compound, space group, theory, result, measured
C10H6As4O4, Fmmm, r2SCAN+D3(BJ), lattice constant a 6.511 Å; lattice parameter b 11.88 Å; lattice constant c 18.25 Å; ρ 2.304 g/cm3; nearest-neighbor distance averaged over all atoms 1.272 Å; shortest H–X distance (X in the first shell) 0.974 Å, -
manganese(II) selenide (MnSe), P-3m1, r2SCAN+rVV10, lattice constant a 4.216 Å; lattice constant c 6.307 Å; ρ 4.582 g/cm3; nearest-neighbor distance averaged over all atoms 2.534 Å; shortest Mn–X distance (X in the first shell) 2.534 Å; longest center-to-vertex distance in the Mn coordination polyhedron 3.051 Å, "MnSe (Fm-3m): density = 5.45 g/cm³; MnSe (P-3m1): a = 4.3 Å (film, 1 layer, low-temperature STM)"